Simulation summary

Mg4ZnO5 [I4/mmm] by DFT (r2SCAN) -> V/N 9.4 A^3/atom
CsAuCl3 [P-421c] by r²SCAN+rVV10 -> net spin moment 0.00 Bohr magnetons per atom
rubidium dihydrogen phosphite [P1] by hybrid DFT (HSE06) -> calculated direct gap Eg^dir 7.43 eV, crystal density 2.57 g/cm3, energy above the convex hull of competing phases 22 meV atom⁻¹
MoTaN2 [Pmmn] by DFT (r2SCAN) -> crystal density 12.12 g/cm3, E_coh 6.70 eV/atom, electronic density of states at the Fermi level N(EF) 0.18 per eV per atom
ScMoI2Br4 [Pmma] by r²SCAN+U+rVV10 -> V/N 33.4 A^3/atom
CuNaTe [F-43m] by DFT (r2SCAN) -> V/N 21.6 A^3/atom [measured: CuNaTe (P4/nmm): volume 22.73 Å³/atom (diffraction)]
Os2PbO6 [R32] by r²SCAN linear response, mean field -> molecular-field Néel point from a linear-response calculation 978 K
Mg2PoI2 [R-3m] by DFT (r2SCAN) -> optical dielectric constant calculated with r2SCAN 5.63
gamma-MgH2 [Pbcn] by GW (G0W0 from r²SCAN) -> calculated VBM–CBM gap 6.23 eV
Na2TeI2Cl4 [Pnnm] by r²SCAN+rVV10 with independent particles and HSE06's gap, where absorption reaches 1 per μm -> photon energy at which the absorption coefficient reaches 1 μm⁻¹ 2.09 eV
CrRbCl3 [Pm-3m] by r²SCAN+rVV10 -> crystal density 3.36 g/cm3, E_coh 3.56 eV/atom, electronic density of states at the Fermi level N(EF) 0.17 per eV per atom
alpha-KHF2 [I4/mcm] by DFT-PBEsol -> lowest Γ-point phonon frequency excluding acoustic modes (imaginary reported as negative) 103.0 cm-1
UOCl3 [Cmcm] by r²SCAN+rVV10 -> largest local moment 0.90 μB, magnetization 0.00 T, lowest energy among non-FM spin configurations, referenced to FM -10 meV per magnetic atom
c-boron nitride, +3% uniaxial strain along [110] by DFT-PBEsol -> strain energy 13.78 meV atom⁻¹, uniaxial stress σ (positive in tension) 24.58 GPa
Ca2H3Br [P-3m1] by hybrid DFT (HSE06) -> calculated VBM–CBM gap 2.54 eV
delta-titanium hydride [Fm-3m], at 3 GPa by DFT-PBEsol -> lowest Γ-point phonon frequency excluding acoustic modes (imaginary reported as negative) 1192 cm-1
Pd2Mg3Y12 [I4/mmm] by DFT (r2SCAN) -> crystal density 4.55 g/cm3, E_coh 3.91 eV/atom, electronic density of states at the Fermi level N(EF) 0.91 per eV per atom
zinc-blende CdTe [F-43m], +1.5% uniaxial strain along [001] by DFT-PBEsol -> V/N 34.5 A^3/atom [measured: unstrained CdTe (F-43m): volume 34.01 Å³/atom (diffraction)]
In2Cd3Te5Cl2 [Pmma] by r²SCAN+rVV10 -> highest hole effective mass in any crystal direction 27.99 mₑ, energy separation between the highest and second-highest valence bands at the VBM k-point 0.01 eV, smallest vertical gap to the next band up among states near the conduction band edge 0.24 eV, smallest energy separation to the next band among states near the valence band maximum 0.00 eV, energy of the lowest opposite-spin conduction state above the conduction band minimum 0.00 eV, abs(Ev↑ − Ev↓) 0.00 eV
Li2Si2Se5 [P21] by r²SCAN+rVV10 -> net spin moment 0.00 Bohr magnetons per atom
MgMoO6Se [P213] by hybrid DFT (HSE06) -> net spin moment 0.00 Bohr magnetons per atom
10^20 cm⁻³ Al-doped 4H-SiC from growth at 2175 °C and anion share 1 by HSE06 defect energies in mass action -> log₁₀(p/cm⁻³) 18.92, log10 of the compensating charge concentration in cm⁻³ 16.73, solute supersaturation Δμ -0.253 eV
Cu2ZrSc2Si3 [Cmcm] by DFT-PBE -> ΔEf -0.69 eV/atom
FeCo4 [P63/mmc] by DFT (r2SCAN) -> net spin moment 2.01 Bohr magnetons per atom [measured: Fe0.2Co0.8 (alloy): saturation moment per atom 1.95 μB]